Simulation summary

Crystal, Space group, System, Theory, Result, experimental value
GaAlPSb, P3m1, "(11-20) surface, 4.1 Å film", PBEsol+D3(BJ), calculated smallest direct gap 1.666 eV, -
Pb1 S1, Pnma, -, r2SCAN+rVV10, volume 26.2 Å³/atom, "Pb1 S1 (Fm-3m): volume 25.86 Å³/atom (120 K, diffraction)"
Al, -, -, PBE+D4, volume 15.8 Å³/atom, volume 16.41 Å³/atom (diffraction)
ThCr2Si2-type LaCo2Si2, I4/mmm, -, DFT (LDA), density of states within about 0.2 eV of the Fermi level 0.721 states/eV per atom, -
Hf1 S4 Zr1, P2/m, "2D sheet, 1-layer", optB88-vdW, cleavage energy 0.41 J/m2, -
As1 Mo2 P1, P-6m2, -, PBEsol+SOC, density of states within about 0.2 eV of the Fermi level 0.431 states/eV per atom; mean Fermi velocity 5.666 10⁵ m/s, -
magnesite (MgCO3), R-3c, -, r2SCAN+U, density 3.02 g/cm³, "density 2.96 g/cm³ (hexagonal, 293 K)"
La1 Na1 O6 Zr2, Pmma, -, HSE06@PBE, calculated band gap 5.58 eV, -
rosiaite (PbSb2O6), -, -, DFT (PBEsol), lowest optical phonon at the zone centre (negative if imaginary) 75.97 cm⁻¹, -
Pd1 Pt1 Se2 Sn2, P2_1, -, r2SCAN+rVV10, density 9.28 g/cm³; energy above competing phases -9 meV/atom; cohesive energy 4.42 eV/atom, -
Ce1 Ga1 Ru1, C2/m, -, DFT (r2SCAN), density 8.53 g/cm³; cohesive energy 5.07 eV/atom; states at Fermi level 0.61 per eV per atom, -
HP-clinoenstatite MgSiO3, -, -, DFT (r2SCAN), formation energy -3.06 eV/atom, "MgSiO3 (enstatite, Pbca): formation enthalpy -1545 kJ/mol (298 K)"
Al1 Tc1 Ti2, Fm-3m, -, DFT (r2SCAN), density 5.97 g/cm³; energy above competing phases 58 meV/atom; cohesive energy 5.32 eV/atom; states at Fermi level 0.35 per eV per atom, -
C15 HfW2, -, -, r2SCAN+rVV10, density 16.75 g/cm³; energy above competing phases -157 meV/atom; cohesive energy 7.98 eV/atom; states at Fermi level 0.36 per eV per atom, density 17.03 g/cm³ (Cu2Mg type)
Cu2 Ga1 Mg1, Fm-3m, -, DFT (PBE), volume 14.3 Å³/atom, -
BaPtSb, P63/mmc, -, DFT (PBEsol), logarithmic mean energy of the phonons that couple 7.4 meV; London penetration depth without defects 63 nm; coherence length without defects 85 nm; spread of the superconducting gap over the Fermi surface 53 %; product of λ and the phonons' mean square energy 71 meV², -
C2 Nb1 Ta1, P-3m1, -, MACE-MPA-0 (machine-learned potential), volume 11.8 Å³/atom, -
Be3 Cs1 I5 Se1, C2, -, r2SCAN+rVV10, density 4.38 g/cm³; energy above competing phases 41 meV/atom; cohesive energy 3.16 eV/atom, -
Be4 Mo1 Ta1, F-43m, -, DFT (r2SCAN), density 7.91 g/cm³; energy above competing phases -11 meV/atom; cohesive energy 5.10 eV/atom; states at Fermi level 0.60 per eV per atom, -
Bi1 H1 O6 Se2, Cmc2_1, -, r2SCAN+D4, volume 16.7 Å³/atom, -
AuIn2Sn, P-6m2, -, DFT (PBE), formation energy -0.03 eV/atom, -
MgNi3Be2, P4/mmm, -, DFT (PBEsol), phonon-limited resistivity at 300 K along the best direction 3.85 μΩ cm; ratio of the highest to the lowest resistivity by direction 1.34; phonon-limited resistivity at 77 K by Ziman's formula 0.49 μΩ cm; rise of the phonon-limited resistivity with temperature at 300 K 0.41 % per K; Drude lifetime of the electrons at 300 K 29.1 fs; plasma energy in PBEsol 6.03 eV, -
PtBeZn, P4/nmm, -, DFT (r2SCAN), volume 12.4 Å³/atom, -
wurtzite AlN, P63mc, -, DFT (LDA), shear modulus (Hill average) 123.8 GPa; Young's modulus (Hill average) 310.8 GPa; elastic constant C11 396.8 GPa; elastic constant C12 144.9 GPa; elastic constant C13 113.1 GPa, "shear modulus 130 GPa (polycrystal, ultrasonic), Young's modulus 345 GPa (298 K), C11 410 GPa (wurtzite, 300 K), C12 140 GPa, C13 100 GPa"